Calculated properties

Ba3Si2P4 [C2/c], at 300 K
functional: r²SCAN+rVV10
phonon thermal conductivity (κph): 1.3 W/(m·K)
monoisotopic lattice thermal conductivity: 1.3 W/(m·K)
lattice thermal conductivity including grain-boundary scattering (100 nm grains): 0.95 W/(m·K)
phonon thermal diffusivity Dph: 1.0 mm²/s
ρc_v: 1.33 MJ/(m³ K)
heat-capacity-weighted relative anharmonic linewidth (% of phonon frequency): 2.0

Li2ScO2F [Pmmn]
functional: r²SCAN shifted to the HSE06 gap
RI at 589 nm (along a): 1.81
nb(589 nm): 1.77
refractive index nc at 589 nm: 1.76

CuIn5Al4F30 (001) [P-1]
functional: HSE06, as a correction to r²SCAN+rVV10
surface IP_HSE06: 12.36 eV
E_vac − EC (HSE06): 8.19 eV

Mg2Ag2Al [Immm]
functional: r²SCAN
product of resistivity and electron mean free path along the least favourable axis: 18.1 ×10⁻¹⁶ Ω m²

La3RhSi3 [C2/m]
functional: r²SCAN
electronic density of states at the Fermi level N(EF): 0.68 per eV per atom

NaTl2TiF6 [I4/mmm]
functional: r²SCAN+U shifted to the HSE06 gap
n⊥c (λ = 589 nm): 1.76
refractive index nc at 589 nm: 1.78

Hg4ZnS5 [I-4m2], on the lattice of Cd4ZnS5
functional: SevenNet-0 (machine-learned potential)
lowest zone-center optical phonon frequency (negative if imaginary): 18.17 cm-1

rutile GeO2
functional: GGA-PBEsol
lowest zone-center optical phonon frequency (negative if imaginary): 150.7 cm-1
average high-frequency dielectric constant: 4.409
mean long-wavelength refractive index: 2.100
linear birefringence (e-ray index minus o-ray index): 0.067
expt.: electronic permittivity = 4.1 (in the basal plane), refractive index = 2.05 (tetragonal, rutile); GeO2 (hexagonal, P3121): size of the birefringence = 0.04

Mn2TiS4 [Cm], ε_biax = +1.6% in the (001) plane, all other strains zero
functional: GGA-PBEsol
net magnetic moment μ: 0.5 μB per atom

C3H4N8O4 [P-1]
functional: HSE
theoretical E_gap: 4.3 eV

C3H9Cl2CuNO2 [P2_1/c]
functional: r²SCAN+rVV10
Cu atomic magnetic moment μ(Cu): 0.65 μB

Ti2ZnN [C2/m]
functional: r²SCAN
modulus of elasticity in shear: 101 GPa
elastic modulus: 248 GPa